DFT results

Crystal, Space group, Case, Functional, Atomic volume [Å³/atom], measured
trigonal GeC4Si3, "P3m1, no. 156", -, GFN1-xTB (tight binding), 12, -
ε-HfH2, -, -0.8% biaxial strain in the (001) plane, PBEsol, 8, unstrained HfH2 (I4/mmm): volume 8.77 Å³/atom (diffraction)
K2LiAlH6, Fm-3m, -, r2SCAN, 12, -
rhombohedral Gd2SeP, "R-3m, no. 166", -, SevenNet-l3i5 (machine-learned potential), 24, -
Tm4N2S3, C2/m, -, r2SCAN, 20, -
rhombohedral Zr2CaBaO6, "R3, no. 146", -, LDA, 14, -
orthorhombic Bi3Ca2SrCs3, "Pmmn, no. 59", -, r2SCAN+rVV10, 46, -
tetragonal Ti3HfC4, "P4/mmm, no. 123", -, PET-MAD-S 1.6 (machine-learned potential), 11, -
tetragonal AlGa2As3, "I-4m2, no. 119", -, AM05, 23, -
C15 Ni2Gd, -, -, r2SCAN, 15, -
wurtzite GaP, "P63mc, no. 186", -, r2SCAN, 20, GaP (F-43m): volume 20.24 Å³/atom (diffraction)
tetragonal TiSrLi2O4, "I4mm, no. 107", -, r2SCANh, 12, -